DFT results

YMgAgZn in No. 216 was studied in DFT (r2SCAN), where its shear modulus of elasticity equals 30.5 GPa, its Young's modulus E equals 79.7 GPa, its Poisson ratio (ν) equals 0.31, its ρ equals 5.84 g/cm3, its bulk modulus −V(∂P/∂V) equals 69.1 GPa and its universal anisotropic index equals 0.46.
Sn₂TeS₃ in No. 12 was studied in r²SCAN+rVV10, where its shear modulus of elasticity equals 19.2 GPa, its Young's modulus E equals 47.8 GPa, its Poisson ratio (ν) equals 0.25, its ρ equals 4.97 g/cm3, its bulk modulus −V(∂P/∂V) equals 22.8 GPa and its universal anisotropic index equals 4.6.
Within DFT (r2SCAN), CaMg2In in F-43m is found to have a shear modulus of elasticity of 23.7 GPa, a Young's modulus E of 59.0 GPa, a Poisson ratio (ν) of 0.24, a ρ of 3.40 g/cm3, a bulk modulus −V(∂P/∂V) of 38.5 GPa and a universal anisotropic index of 1.8.
Within DFT (r2SCAN), Rh₄SiAs₃ in No. 6 is found to have a shear modulus of elasticity of 77.3 GPa, a Young's modulus E of 203 GPa, a Poisson ratio (ν) of 0.31, a ρ of 9.11 g/cm3, a bulk modulus −V(∂P/∂V) of 180 GPa and a universal anisotropic index of 0.25.
Zr₈Co₂N in No. 12 was studied in DFT (r2SCAN), where its shear modulus of elasticity equals 53.0 GPa, its Young's modulus E equals 138 GPa, its Poisson ratio (ν) equals 0.30, its ρ equals 6.89 g/cm3, its bulk modulus −V(∂P/∂V) equals 113 GPa and its universal anisotropic index equals 0.32.
RbLaF4 in Pnma was studied in DFT (r2SCAN), where its shear modulus of elasticity equals 26 GPa and its Young's modulus E equals 67 GPa.
BaCaTe₂ in No. 194 was studied in r²SCAN+rVV10, where its shear modulus of elasticity equals 21 GPa and its Young's modulus E equals 52 GPa.
monazite LaPO₄ was studied in r²SCAN+rVV10, where its shear modulus of elasticity equals 56 GPa and its Young's modulus E equals 145 GPa. Experiment gives it a shear modulus of 53 GPa (monazite) and a Young's modulus of 133 GPa (monazite).
Within DFT (r2SCAN), MgMn4Be10As10 in C2/m is found to have a shear modulus of elasticity of 49 GPa and a Young's modulus E of 122 GPa.
Within r²SCAN+rVV10, Y₂AgTe in No. 63 is found to have a shear modulus of elasticity of 30.0 GPa, a Young's modulus E of 78.6 GPa, a Poisson ratio (ν) of 0.31, a ρ of 6.39 g/cm3, a bulk modulus −V(∂P/∂V) of 67.9 GPa and a universal anisotropic index of 1.9.
RhNbO₄ in No. 65 was studied in DFT (r2SCAN), where its shear modulus of elasticity equals 74.2 GPa, its Young's modulus E equals 202 GPa, its Poisson ratio (ν) equals 0.36, its ρ equals 6.45 g/cm3, its bulk modulus −V(∂P/∂V) equals 244 GPa and its universal anisotropic index equals 12.
NiWO₄ in No. 14 was studied in r²SCAN+U, where its shear modulus of elasticity equals 95.4 GPa, its Young's modulus E equals 245 GPa, its Poisson ratio (ν) equals 0.28, its ρ equals 7.77 g/cm3, its bulk modulus −V(∂P/∂V) equals 188 GPa and its universal anisotropic index equals 1.6. In experiments on NiWO4 (monoclinic wolframite, P2/c), the bulk modulus is 137 GPa (powder, high-pressure synchrotron XRD).
Within DFT (r2SCAN), BaSn₂P₂ in No. 105 is found to have a shear modulus of elasticity of 17 GPa and a Young's modulus E of 45 GPa.
Within r²SCAN+rVV10, HfTi₄Te₁₀ in No. 164 is found to have a shear modulus of elasticity of 20.7 GPa, a Young's modulus E of 50.6 GPa, a Poisson ratio (ν) of 0.22, a ρ of 6.52 g/cm3, a bulk modulus −V(∂P/∂V) of 27.9 GPa and a universal anisotropic index of 1.2.
Cu₂PdO₄ in No. 2 was studied in DFT (r2SCAN), where its shear modulus of elasticity equals 59.9 GPa, its Young's modulus E equals 160 GPa, its Poisson ratio (ν) equals 0.33, its ρ equals 6.72 g/cm3, its bulk modulus −V(∂P/∂V) equals 158 GPa and its universal anisotropic index equals 0.83.
Within DFT (r2SCAN), Ba₂Zr₇O₁₆ in No. 148 is found to have a shear modulus of elasticity of 86.3 GPa, a Young's modulus E of 224 GPa, a Poisson ratio (ν) of 0.30, a ρ of 5.89 g/cm3, a bulk modulus −V(∂P/∂V) of 186 GPa and a universal anisotropic index of 0.19.